Simulation summary

intermetallic Ir₅CuAl₄ in P4/mmm was studied in r2SCAN, where its modulus of rigidity equals 133 GPa, its E-modulus equals 338 GPa, its Poisson's ratio equals 0.28, its density equals 14.1 g/cm3, its hydrostatic bulk modulus equals 251 GPa and its universal anisotropy index A^U equals 0.07.

Ni₃IrGe₄ (nickel iridium germanide) in Pm was studied in r2SCAN, where its cell volume per atom equals 13.9 Å³ per atom.

Within r2SCAN + spin-orbit coupling, mobile electrons in YAl₃O₆ (yttrium aluminum oxide) in C2/c is found to have a peak relaxation-time-normalized power factor at 300 K of 2.9 ×10¹⁰ W/(m K² s), a peak relaxation-time-normalized power factor at 600 K of 7.6 ×10¹⁰ W/(m K² s) and a peak relaxation-time-normalized power factor at 900 K of 13 ×10¹⁰ W/(m K² s).

calcium chromate (100) [I4₁/amd] contacted by CoGa(110) [Pm3̄m] was studied in r2SCAN+rVV10 with HSE06 band edges (remark: this method failed a lab check: a barrier's change between two metals on one substrate), where its n-SBH equals 0.29 eV and its p-SBH equals 3.27 eV.

Within HSE06+D3, ordered GaTe₀.₁₂₅Se₀.₅S₀.₃₇₅ in P3m1 (at 4 GPa) is found to have a calculated E_gap of 0.85 eV.

Mg2Ga2Te2S3 in P-3m1 (scheme: MBD-FI, parts: layers) was studied in HSE06+TS (on r2SCAN+rVV10's structures), where its exfoliation energy per unit area (HSE06+TS-vdW) equals 20.2 meV/Å².

Within r2SCAN, BaInIO₆ in P312 is found to have a vibrational free energy at 50 K of 66 meV per atom, a vibrational free energy at 100 K of 63 meV per atom, a vibrational free energy at 200 K of 52 meV per atom, a vibrational free energy at 298 K of 33 meV per atom, a vibrational free energy at 600 K of -61 meV per atom and a vibrational free energy at 1000 K of -240 meV per atom.

Within r2SCAN, Hf2Pd9Al in P4/mmm is found to have a product of resistivity and electron mean free path along the least favourable axis of 36.0 ×10⁻¹⁶ Ω m².

Within PET-OMat-S (machine-learned potential), CdHfF₆ (cadmium hafnium fluoride) in R3̄ is found to have a cell volume per atom of 19.2 Å³ per atom.

intermetallic Li₂MgTl in Fm3̄m was studied in r2SCAN, where its interband contribution to ε_2 at 0.5 eV equals 25, its interband contribution to ε_2 at 0.75 eV equals 13, its interband contribution to ε_2 at 1 eV equals 12, its interband contribution to ε_2 at 1.25 eV equals 13, its interband contribution to ε_2 at 1.5 eV equals 19 and its interband contribution to ε_2 at 2 eV equals 29.

intermetallic PrNiGa₂ in Cmmm was studied in r2SCAN, where its Drude plasma frequency equals 4.32 eV, its Fermi velocity v_F (rms) equals 4.82 ×10⁵ m/s, its bulk resistivity × electron mean free path equals 13.2 ×10⁻¹⁶ Ω m², its lowest plasma frequency ω_p equals 2.20 eV, its largest principal plasma frequency equals 5.21 eV and its ρ × λ (best axis) equals 8.87 ×10⁻¹⁶ Ω m².

Within PBEsol, MgCdZnO3 in P-3m1 is found to have a formation energy from the elements of -1.70 eV per atom.

Within r2SCAN+U, Ca2ScMoO6 in P21/c is found to have a Curie temperature of 12 K, a magnetic transition temperature (MFA) of 20 K, a Weiss temperature θ_W of 20 K, an energy span of the magnon dispersion of 30 meV, a spin-wave stiffness constant D of 25 meV Å² and an exchange stiffness A of 0.08 pJ/m.

intermetallic HfTi₄Zn in P4/mmm was studied in r2SCAN, where its formation energy from the elements equals -0.03 eV per atom.

Within r2SCAN, LuNiGe (lutetium nickel germanide) in Pnma is found to have an interband contribution to ε_2 at 0.5 eV of 41, an interband contribution to ε_2 at 0.75 eV of 18, an interband contribution to ε_2 at 1 eV of 14, an interband contribution to ε_2 at 1.25 eV of 17, an interband contribution to ε_2 at 1.5 eV of 16 and an interband contribution to ε_2 at 2 eV of 17.

BaLaAgTe₂Se in Cmcm was studied in r2SCAN+rVV10, where its r.m.s. amplitude of vibration of silver parallel to the a axis at 298 K equals 0.140 angstrom, its square root of the b-axis mean-square displacement of Ag at 298 K equals 0.132 angstrom, its r.m.s. amplitude of thermal vibration of Ag along the c-axis at T = 298 K equals 0.120 angstrom, its r.m.s. amplitude of vibration of barium parallel to the a axis at 298 K equals 0.101 angstrom, its square root of the b-axis mean-square displacement of Ba at 298 K equals 0.112 angstrom and its r.m.s. amplitude of thermal vibration of Ba along the c-axis at T = 298 K equals 0.123 angstrom.

Ba₄PtTi₂O₁₀ (barium platinum titanium oxide) in Cmce (at 300 K) was studied in r2SCAN, where its 50% thermal conductivity accumulation frequency at 100 nm grain size equals 68 cm-1 and its 90% thermal conductivity accumulation frequency at 100 nm grain size equals 373 cm-1.

Within r2SCAN+rVV10 with HSE06 band edges, Sr₃SiO(010) [Pnma] contacted by ditungsten carbide (111) [Pbcn] (remark: this method failed a lab check: a barrier's change between two metals on one substrate) is found to have an n-SBH of 0.699 eV and a p-SBH of -0.0153 eV.

Within r2SCAN+U, ZnMnTeO₆ in P3̄1c (at 300 K) is found to have a 50% thermal conductivity accumulation frequency at 100 nm grain size of 95 cm-1 and a 90% thermal conductivity accumulation frequency at 100 nm grain size of 343 cm-1.

YSeO in Cmce (on the lattice of YSO) was studied in HSE06, where its calculated E_gap equals 0.87 eV.

Within r2SCAN+U, CuMn₂V₃(PO₄)₆ in P1 is found to have a formation energy from the elements of -2.36 eV per atom.

zinc germanium arsenide (110) [I4̄2d] with an AlGaAs₂(112) [P4̄m2] [zincblende (110)] overlayer, lattice match 2 was studied in r2SCAN+rVV10, where its W_sep equals 1.73 J/m2, its d_min across the interface equals 2.41 angstrom and its dipole at the interface equals -0.07 eV.

intermetallic Sr₂ZnGa₂ in C2/m was studied in r2SCAN, where its elastic constant C44 equals 29.6 GPa, its elastic constant C55 equals 18.3 GPa, its elastic constant C66 equals 24.5 GPa, its elastic constant C15 equals 0.4 GPa, its elastic constant C25 equals -4.6 GPa and its elastic constant C35 equals 3.7 GPa.

SrCaSiB₂O₇ in Cmm2 (ion: Mn2+) was studied in a hybrid's calculation of manganese's light (HSE06 ΔSCF on r2SCAN+U's structure, scaled to measurement), where its E_em(Mn²⁺) equals 2.09 eV.